At the bond-order (force field) level, gallium monoarsenide (under an applied pressure of 0.5 GPa) shows an atomic volume of 22.6 A^3/atom. Measurements on GaAs (F-43m) at ambient pressure find a volume of 22.59 Å³/atom (diffraction).
According to DFT (PBEsol), SrMnO3 (space group Pm-3m) has an atomic volume of 10.7 A^3/atom. Experiment gives SrMnO3 (P63/mmc) a volume of 11.64 Å³/atom (diffraction).
At the DFT (LDA) level, hexagonal Cu2 P1 S4 Ta3 (space group P-6m2, #187) shows an atomic volume of 15.4 A^3/atom.
At the DFT (PBE) level, tetragonal Mn2 O6 Ta1 (space group P4_2/mnm, #136) shows an atomic volume of 10.4 A^3/atom.
According to r2SCAN+rVV10, orthorhombic I4 K2 O1 Sr2 (space group Ibam, #72) has an atomic volume of 35.9 A^3/atom.
According to DFT (PBE), rhombohedral B1 Cl12 Sc7 (space group R-3, #148) has an atomic volume of 22.7 A^3/atom. Experimentally, it has a volume of 21.75 Å³/atom (diffraction).
According to SevenNet-0 (machine-learned potential), MoIr (space group P-3m1) has an atomic volume of 15.3 A^3/atom. In the lab, MoIr (Pmma) shows a volume of 14.64 Å³/atom (diffraction).
According to r2SCAN+rVV10, tetragonal Ag1 K1 Mg1 Te2 (space group I-4m2, #119) has an atomic volume of 30.2 A^3/atom.
At the DFT (r2SCAN) level, rhombohedral Mo1 Nb1 W8 (space group R3m, #160) shows an atomic volume of 16.1 A^3/atom.
According to r2SCAN+rVV10, tetragonal Be2 Mn1 P2 (space group P4_2/nmc, #137) has an atomic volume of 15.1 A^3/atom.
According to DFT (r2SCAN), WNiP (space group P-62m) has an atomic volume of 12.2 A^3/atom.
At the PET-OMAD-S (machine-learned potential) level, orthorhombic B4 Hf1 Nb1 (space group Pmmm, #47) shows an atomic volume of 9.4 A^3/atom.
According to r2SCAN+rVV10, orthorhombic neodymium tritelluride (space group Cmcm, #63) has an atomic volume of 31.5 A^3/atom. Experimentally, NdTe3 (Ama2) has a volume of 30.64 Å³/atom (diffraction).
At the HSE06+D3 level, monoclinic Be1 Br4 Cs3 H1 (space group C2/m, #12) shows an atomic volume of 34.2 A^3/atom.
At the DFT (PBE) level, orthorhombic Ca1 Pd1 Si1 (space group Pnma, #62) shows an atomic volume of 19.2 A^3/atom.
According to DFT (PBE), Cs3PO4 (space group Pmmn) has an atomic volume of 23.0 A^3/atom.